First-principles data

Compound  Symmetry  Case  lab value  Theory  Remark  Result
NaCl-type lithium bromide  -  -  shear modulus = 14.7 GPa (rock salt, 300 K, Hill average of single-crystal elastic constants, ultrasonic pulse), Young's modulus = 37.67 GPa (NaCl structure, polycrystal, 298 K, Voigt-Reuss-Hill average of single-crystal constants, from single-crystal elastic constants), Poisson's ratio = 0.256 (298 K, isotropic value quoted from compiled elastic data), C11 = 39.2 GPa (NaCl type, single crystal, 300 K, adiabatic), C12 = 18.8 GPa (rock salt, single crystal)  GGA-PBE  -  G_iso 16.1 GPa; polycrystalline Young's modulus E 39.9 GPa; isotropic Poisson's ratio 0.242; second-order elastic constant C11 42.2 GPa; second-order elastic constant C12 17.6 GPa; second-order elastic constant C13 17.6 GPa
barium magnesium fluoride (010) (Cmc21)/germanium(110) (Fd-3m)  -  -  -  r2SCAN+rVV10 with HSE06 band edges  -  barrier height for holes going from BaMgF4 to Ge -6.21 eV; barrier height for electrons going from Ge to BaMgF4 2.59 eV
Mg2Pd4Cu3  #12  -  -  r²SCAN  -  shortest Cu–Cu distance 2.49 Å; NN Pd–Cu separation 2.61 Å; NN Mg–Pd separation 2.65 Å
Ti6MnGe  #51  -  -  r²SCAN  -  ΔHf -0.23 eV per atom
Cs2CaCuCl6  I4/mmm  -  -  r2SCAN+rVV10  -  CBM effective mass 6.80 mₑ
Yb(OH)2Cl  #11  calculated at 300 K  -  r2SCAN+rVV10  -  median heat-carrier speed in the most thermally conductive direction 1.8 km s⁻¹; median relaxation time τ of the heat carriers in the direction of maximum thermal conductivity 6.3 ps
K5EuTaP4  #9  -  -  r2SCAN+rVV10  -  electron effective mass at 6° from the normal to the ab plane 2.3 mₑ; electron mass parallel to the b-axis 5.9 mₑ; effective electron mass at 6° to the a direction 7.9 mₑ
SrLaPt2Zn2  P-3m1  -  -  r²SCAN  -  σ_abs/V for a small spherical nanoparticle in water at λ = 400–700 nm 23 μm²/μm³; σ_abs/V for a small spherical nanoparticle in water at λ = 700–1350 nm 6.3 μm²/μm³
Cu2ZnSiTe2S2  #5  electron carriers  -  r2SCAN + spin-orbit coupling  -  thermopower S with 1e+18 carriers/cm³ at 900 K -557 μV/K; thermopower S with 1e+19 carriers/cm³ at 900 K -371 μV/K; thermopower S with 1e+20 carriers/cm³ at 900 K -201 μV/K; thermopower S with 1e+21 carriers/cm³ at 900 K -94 μV/K
Ti2Pd2Cu2GaAl  P-4m2  -  -  r²SCAN  -  Vzz at the Al nucleus -0.01 ×10²¹ V/m²
amorphous arsenic-antimony-selenium (10 at.% As, 21 at.% Sb and 69 at.% Se)  -  -  -  r2SCAN+rVV10  a learned potential made the glass  harmonic phonon specific heat at 500 K 0.281 J/(g K); harmonic phonon specific heat at 600 K 0.282 J/(g K)
RbMg(CO3)F  #189  -  -  r²SCAN  -  no 1.567; refractive index for light polarized along the c axis 1.447
SrCaMgSbP  #36  -  -  r2SCAN+rVV10  -  stiffness coefficient c11 91.4 GPa; stiffness coefficient c12 25.8 GPa; stiffness coefficient c13 32.9 GPa; stiffness coefficient c22 70.6 GPa; stiffness coefficient c23 23.5 GPa; stiffness coefficient c33 79.2 GPa
Sc12MgCo6  Im-3  -  -  r²SCAN  -  Curie point temperature 186 K; mean-field ordering temperature 265 K; asymptotic Curie temperature 265 K
La3NiPd  C2/m  -  -  r²SCAN  -  formation energy relative to the convex hull 29 meV atom⁻¹; energy of cohesion 4.54 eV per atom; crystallographic density Dx 7.07 g/cm3
Tl2MgGeSe4  #15  -  -  r2SCAN+rVV10  -  shear modulus 7 GPa; elastic modulus 20 GPa